DFT results

the Ag-Au-Al compound AgAu5Al in P4/mmm, No. 123 was studied in r2SCAN meta-GGA, where its energy above the hull (EAH) equals 2 meV per atom, its cohesive energy of the solid equals 3.54 eV per atom, its density of states at the Fermi energy equals 0.26 per eV per atom, its unrenormalised electronic heat capacity coefficient equals 4.34 mJ/(mol K²), its calculated density equals 14.87 g/cm^3 and its E_form (SOC) equals -0.174 eV per atom.
the La-Cu-Zn compound LaCu2Zn9 in I41/amd, No. 141 was studied in r2SCAN meta-GGA, where its energy above the hull (EAH) equals 0.0 meV per atom, its cohesive energy of the solid equals 2.37 eV per atom, its density of states at the Fermi energy equals 0.23 per eV per atom, its unrenormalised electronic heat capacity coefficient equals 6.6 mJ/(mol K²) and its calculated density equals 7.75 g/cm^3.
the hafnium sulfide Hf4S5 in Cm, No. 8 was studied in PET-MAD, harmonic, at constant volume, on a structure that the potential relaxed and DFT didn't, where its lattice specific heat Cv at 298 K (harmonic phonons, ML potential) equals 200.7 J/(mol K).
Within PBEsol+DMFT, a thin film exposing the (100) face of yttrium iridium phosphide YIr2P2 (about 8 Å thick (on the ordered crystal's own axes), with Co for the outermost Ir) is found to have a γel of 7.345 mJ/(mol K²).
scheelite-type lithium lutetium fluoride (LiLuF4) was studied in r2SCAN meta-GGA, where its vibrational entropy at 50 K equals 9.0 J/(mol K), its vibrational entropy at 100 K equals 33.0 J/(mol K), its vibrational entropy at 200 K equals 87.6 J/(mol K), its vibrational entropy at 298 K equals 133.2 J/(mol K), its vibrational entropy at 600 K equals 228.0 J/(mol K) and its vibrational entropy at 1000 K equals 301.8 J/(mol K).
Within r2SCAN meta-GGA, the Ba-Cu-Sn compound BaCuSn2 in Cmcm, No. 63 is found to have an energy above the hull (EAH) of 87 meV per atom, a cohesive energy of the solid of 3.55 eV per atom, a density of states at the Fermi energy of 0.31 per eV per atom, an unrenormalised electronic heat capacity coefficient of 2.92 mJ/(mol K²), a calculated density of 6.69 g/cm^3 and an E_form (SOC) of -0.434 eV per atom.
Within r2SCAN meta-GGA, the Ca-Pd compound Ca3Pd4 in R-3, No. 148 is found to have an energy above the hull (EAH) of 70 meV per atom, a cohesive energy of the solid of 3.86 eV per atom, a density of states at the Fermi energy of 0.41 per eV per atom, an unrenormalised electronic heat capacity coefficient of 6.79 mJ/(mol K²) and a calculated density of 6.28 g/cm^3.
Within r2SCAN meta-GGA, the Co-Ni-Cu compound Co2NiCu in P4mm, No. 99 is found to have an energy above the hull (EAH) of 69 meV per atom, a cohesive energy of the solid of 4.45 eV per atom, a density of states at the Fermi energy of 0.54 per eV per atom, an unrenormalised electronic heat capacity coefficient of 5.12 mJ/(mol K²) and a calculated density of 9.14 g/cm^3.
Sr2CoNbO6 in Fm-3m was studied in r2SCAN+U, where its vibrational entropy at 50 K equals 11 J/(mol K), its vibrational entropy at 100 K equals 49 J/(mol K), its vibrational entropy at 200 K equals 132 J/(mol K), its vibrational entropy at 298 K equals 202 J/(mol K), its vibrational entropy at 600 K equals 352 J/(mol K) and its vibrational entropy at 1000 K equals 474 J/(mol K).
Within r2SCAN+U+rVV10, H6 Mn1 O16 S4 in P21/c, No. 14 is found to have a CV,m at 50 K of 89 J/(mol K), a CV,m at 100 K of 167 J/(mol K), a CV,m at 200 K of 275 J/(mol K), a CV,m at 298 K of 356 J/(mol K), a CV,m at 600 K of 508 J/(mol K) and a CV,m at 1000 K of 586 J/(mol K).
rock-salt titanium carbide in Fm-3m, No. 225 was studied in PBEsol+DMFT at 600 K with a fixed double counting, paramagnetic, where its theoretical paramagnetic-phase band gap from dynamical mean-field theory equals 0.0 eV, its DMFT mass enhancement equals 1.05, its DMFT Sommerfeld coefficient per mole of formula units equals 0.7 mJ/(mol K²), its largest unscreened (instantaneous) local moment along one axis within DMFT equals 1.49 μ_B and its largest dynamically screened local magnetic moment along a single axis in the paramagnetic phase (DMFT) equals 0.04 μ_B. As measured, TiC (Fm-3m) has a Sommerfeld coefficient of 0.51 mJ/(mol K²) (B1 (NaCl type)).
MgHfNiZn in F-43m was studied in r2SCAN meta-GGA, where its energy above the hull (EAH) equals 80 meV per atom, its cohesive energy of the solid equals 3.80 eV per atom, its density of states at the Fermi energy equals 0.51 per eV per atom, its unrenormalised electronic heat capacity coefficient equals 4.80 mJ/(mol K²), its calculated density equals 8.64 g/cm^3 and its E_form (SOC) equals -0.250 eV per atom.
Within r2SCAN+rVV10, B1 lanthanum bismuthide (LaBi) is found to have an energy above the hull (EAH) of 0.0 meV per atom, a cohesive energy of the solid of 4.69 eV per atom, a density of states at the Fermi energy of 0.08 per eV per atom, an unrenormalised electronic heat capacity coefficient of 0.36 mJ/(mol K²), a calculated density of 7.94 g/cm^3 and an E_form (SOC) of -1.297 eV per atom. Experimentally, it has a Sommerfeld coefficient of 0.95 mJ/(mol K²) (NaCl type) and a formation enthalpy of -53 kcal/mol (NaCl type).
Within r2SCAN meta-GGA, NbMn4Ni15 in P4/mmm is found to have an energy above the hull (EAH) of 9 meV per atom, a cohesive energy of the solid of 4.67 eV per atom, a density of states at the Fermi energy of 0.47 per eV per atom, an unrenormalised electronic heat capacity coefficient of 22.2 mJ/(mol K²) and a calculated density of 8.71 g/cm^3.
Within PBEsol+DMFT, hexagonal FeGe in P6/mmm (-1.5% uniaxial strain along [0001]) is found to have a γel of 47.20 mJ/(mol K²). As measured, FeGe (P213) has a Sommerfeld coefficient of 10.6 mJ/(mol K²) (at low temperatures, from the heat capacity, on single crystals).
Within r2SCAN meta-GGA, the Sc-Mg-Ni compound Sc12MgNi6 in Im-3, No. 204 is found to have an energy above the hull (EAH) of 50 meV per atom, a cohesive energy of the solid of 4.38 eV per atom, a density of states at the Fermi energy of 1.23 per eV per atom, an unrenormalised electronic heat capacity coefficient of 55.3 mJ/(mol K²) and a calculated density of 4.08 g/cm^3.
the V-Ni-Co-Ga compound VNiCoGa in F-43m, No. 216 (on the lattice of VIrCoGa) was studied in PBEsol+DMFT, where its γel equals 34.544 mJ/(mol K²).
AgSnTeSe4 in Imma was studied in r2SCAN+rVV10, where its energy above the hull (EAH) equals 89 meV per atom, its cohesive energy of the solid equals 2.99 eV per atom, its density of states at the Fermi energy equals 0.37 per eV per atom, its unrenormalised electronic heat capacity coefficient equals 6.16 mJ/(mol K²), its calculated density equals 5.92 g/cm^3 and its E_form (SOC) equals -0.133 eV per atom.
Within r2SCAN meta-GGA, the Ce-Pd-Sn compound CePd2Sn2 in P21/m, No. 11 is found to have an energy above the hull (EAH) of 0.0 meV per atom, a cohesive energy of the solid of 4.54 eV per atom, a density of states at the Fermi energy of 0.57 per eV per atom, an unrenormalised electronic heat capacity coefficient of 6.75 mJ/(mol K²), a calculated density of 8.72 g/cm^3 and an E_form (SOC) of -0.797 eV per atom.
the Ca-Ni-Zn compound CaNi2Zn2 in I4/mmm, No. 139 was studied in r2SCAN meta-GGA, where its energy above the hull (EAH) equals 68 meV per atom, its cohesive energy of the solid equals 3.08 eV per atom, its density of states at the Fermi energy equals 0.39 per eV per atom, its unrenormalised electronic heat capacity coefficient equals 4.60 mJ/(mol K²) and its calculated density equals 5.90 g/cm^3.
the Zr-Ir-In compound Zr2IrIn in P4/mmm, No. 123 was studied in r2SCAN meta-GGA, where its energy above the hull (EAH) equals 85 meV per atom, its cohesive energy of the solid equals 5.87 eV per atom, its density of states at the Fermi energy equals 0.56 per eV per atom, its unrenormalised electronic heat capacity coefficient equals 5.24 mJ/(mol K²), its calculated density equals 10.23 g/cm^3 and its E_form (SOC) equals -0.645 eV per atom.
the Ni-Ir-Zn compound Ni5Ir2Zn in Fmm2, No. 42 was studied in r2SCAN meta-GGA, where its energy above the hull (EAH) equals 39 meV per atom, its cohesive energy of the solid equals 4.91 eV per atom, its density of states at the Fermi energy equals 1.12 per eV per atom, its unrenormalised electronic heat capacity coefficient equals 21.12 mJ/(mol K²), its calculated density equals 12.98 g/cm^3 and its E_form (SOC) equals -0.045 eV per atom.
zircon-type lutetium phosphate (LuPO4) was studied in r2SCAN meta-GGA, where its vibrational entropy at 50 K equals 5.4 J/(mol K), its vibrational entropy at 100 K equals 23.4 J/(mol K), its vibrational entropy at 200 K equals 63.6 J/(mol K), its vibrational entropy at 298 K equals 98.4 J/(mol K), its vibrational entropy at 600 K equals 179.4 J/(mol K) and its vibrational entropy at 1000 K equals 249.0 J/(mol K). When LuPO4 (I41/amd) is measured, the standard entropy is 99.72 J/(mol K) (298.15 K, adiabatic calorimetry).
Within r2SCAN+rVV10, non-crystalline Si0.56Ge0.36Ca0.08Ox (remark: a learned potential made the glass) is found to have a vibrational entropy S_vib at room temperature of 1.97 k_B per atom and a ZPE of 92.6 meV per atom.
the magnesium mercury telluride MgHg3Te4 in P-43m, No. 215 was studied in r2SCAN+rVV10, where its CV,m at 50 K equals 111.2 J/(mol K), its CV,m at 100 K equals 160.8 J/(mol K), its CV,m at 200 K equals 187.2 J/(mol K), its CV,m at 298 K equals 193.6 J/(mol K), its CV,m at 600 K equals 198.4 J/(mol K) and its CV,m at 1000 K equals 199.2 J/(mol K).
the strontium yttrium tin oxide Sr2Y2Sn2O in I4/mmm, No. 139 was studied in r2SCAN meta-GGA, where its energy above the hull (EAH) equals 0.0 meV per atom, its cohesive energy of the solid equals 4.60 eV per atom, its density of states at the Fermi energy equals 0.06 per eV per atom, its unrenormalised electronic heat capacity coefficient equals 1.05 mJ/(mol K²), its calculated density equals 5.10 g/cm^3 and its E_form (SOC) equals -1.579 eV per atom.
the strontium bismuth tin sulfide SrBi2SnS6 in R3, No. 146 was studied in r2SCAN+rVV10, where its vibrational entropy at 50 K equals 57 J/(mol K), its vibrational entropy at 100 K equals 142 J/(mol K), its vibrational entropy at 200 K equals 275 J/(mol K), its vibrational entropy at 298 K equals 366 J/(mol K), its vibrational entropy at 600 K equals 534 J/(mol K) and its vibrational entropy at 1000 K equals 660 J/(mol K).
As1 O5 Ta1 in P4/n, No. 85 was studied in r2SCAN meta-GGA, where its CV,m at 50 K equals 18.2 J/(mol K), its CV,m at 100 K equals 51.8 J/(mol K), its CV,m at 200 K equals 98.7 J/(mol K), its CV,m at 298 K equals 124.6 J/(mol K), its CV,m at 600 K equals 156.8 J/(mol K) and its CV,m at 1000 K equals 167.3 J/(mol K).
Within r2SCAN+rVV10, Bi1 P1 Te2 Y4 in P2/m, No. 10 is found to have an energy above the hull (EAH) of 42 meV per atom, a cohesive energy of the solid of 5.12 eV per atom, a density of states at the Fermi energy of 0.41 per eV per atom, an unrenormalised electronic heat capacity coefficient of 7.76 mJ/(mol K²), a calculated density of 6.31 g/cm^3 and an E_form (SOC) of -1.555 eV per atom.
Within r2SCAN+rVV10, Cd1 In1 S1 Sb1 in R3m, No. 160 is found to have a CV,m at 50 K of 41.2 J/(mol K), a CV,m at 100 K of 70.4 J/(mol K), a CV,m at 200 K of 90.0 J/(mol K), a CV,m at 298 K of 95.2 J/(mol K), a CV,m at 600 K of 98.4 J/(mol K) and a CV,m at 1000 K of 99.2 J/(mol K).
HfZr2GeO8 in C2/m was studied in PET-OMAD-S (machine-learned potential), where its lowest optical-branch frequency at the BZ center (negative for an imaginary mode) equals 78.96 cm⁻¹, its average linear thermal expansion coefficient at room temperature equals 4.963 ppm/K, its average Grüneisen parameter at room temperature equals 1.111, its heat capacity at constant pressure (300 K) equals 231.6 J/(mol K) and its entropy at 298.15 K equals 225.4 J/(mol K).
Within r2SCAN meta-GGA, the La-Mg-Ni compound LaMg3Ni in P21/m, No. 11 is found to have an energy above the hull (EAH) of 34 meV per atom, a cohesive energy of the solid of 2.89 eV per atom, a density of states at the Fermi energy of 0.49 per eV per atom, an unrenormalised electronic heat capacity coefficient of 5.80 mJ/(mol K²) and a calculated density of 3.96 g/cm^3.